First-principles data

PBE run on GdZrTl (space group P63/mmc) finished: largest atomic moment = 7.18 μB, magnetisation = 1.28 T, size of the spin polarisation at Fermi level = 20 %, lead of parallel spins over the best other order = 13 meV per magnetic atom
PBEsol run on rock-salt lead telluride (space group Fm-3m, #225), at 1 GPa finished: volume = 32.7 Å³ per atom [measured: PbTe (Fm-3m) at ambient pressure: volume = 33.61 Å³/atom (298 K, diffraction)]
vdW-DF-cx run on WMoS2Se2 (space group P3m1, #156), +2% uniaxial strain along [11-20], other dimensions held (remark: doubtful: so small a gap may close between the k-points) finished: calculated band gap = 0.02 eV [measured: WMoS2Se2 (alloy, P63/mmc): optical gap = 1.74 eV (nanostructure, UV-Vis absorbance)]
HSE06@PBE run on alpha-quartz beryllium fluoride (space group P3121, #152), +0.75% shear strain between [11-20] and [0001] finished: calculated smallest direct gap = 10.61 eV
r2SCAN run on HfSSe, atomically thin sheet (remark: doubtful) finished: ionization potential = 6.12 eV
PBEsol run on hafnium silicate (HfSiO4) (space group Cmmm, #65) finished: mean electron effective mass = 0.50 electron masses
PBE run on Li3Cu3P2 (space group R3m, #160) finished: net magnetic moment = 0.00 μB per atom
r2SCAN+U run on Rb3Co2O5 (space group Ama2, #40) finished: density = 3.80 g/cm³
r2SCAN+rVV10 run on Cd4I7Cl (space group P3m1) finished: formation energy = -0.79 eV per atom
PBEsol run on LaZrNO2 (space group Pmma, #51) (remark: doubtful) finished: hole mass (harmonic mean over directions) = 0.596 m_e
r2SCAN run on LaLuCu4 (space group P6/mmm, #191) finished: net magnetic moment = 0.00 μB per atom
PBEsol run on CaSnAs (space group P4/nmm, #129) finished: net magnetic moment = 0.00 μB per atom
HSE06 with spin-orbit coupling run on LiW2N4H3 (space group Pm, #6) finished: spin splitting at the conduction edge in HSE06 = 40 meV, band gap with spin-orbit coupling in HSE06 = 1.84 eV, share of the valence edge's spins on one axis in HSE06 = 55 %, spin splitting at the valence edge in HSE06 = 1 meV, Rashba coefficient of the valence edge in HSE06 = 0.07 eV Å, excess of the least direct gap over the band gap with spin-orbit coupling in HSE06 = 0.66 eV
Boltzmann equation in PET-MAD (on a structure that the potential relaxed and DFT didn't) run on CaZn2N2 (space group P-3m1, #164), temperature: 300, grain: 50 finished: free path beyond which half of the heat is carried at 300 K by the Boltzmann equation in a learned potential = 33.1 nm, mean lattice thermal conductivity in grains of 50 nm at 300 K by the Boltzmann equation in a learned potential = 5.5 W/(m K)
PBEsol run on LiBeAs (space group P4/nmm, #129), (001) face, 6.1 Å film (remark: doubtful: it includes the strain energy of another functional's geometry) finished: surface energy = 0.36 J/m²
an independent-particle absorption spectrum (r2SCAN+rVV10, shifted to HSE06's gap) run on RaBeCl4 (space group I41/a), gap: HSE06, wavelength: 589, thickness: 500 finished: calculated height of the onset of absorption above the band gap = 0.14 eV, spread of the onset of absorption between polarisations = 0.29 eV, absorption coefficient at 589 nm = 0.00 per μm, limiting solar efficiency of a film 500 nm thick = 0.0 %, refractive index at 589 nm = 1.75, birefringence at 589 nm = 0.007